crystal & symmetry & functional & remark & Fe spin moment [μB] & experiment \\
\hline
FeSi2 & Cmce, no. 64 & B3LYP & - & 0.00 & - \\
orthorhombic perovskite FeO3Sm & - & AM05 & 4f moments left out & 3.46 & ordered moment = 3.692 μB (single crystal, for Fe, single-crystal neutron diffraction at 300 K) \\
Al2Fe3Si4 & Cmcm, no. 63 & PBE+D3 & - & 0.00 & - \\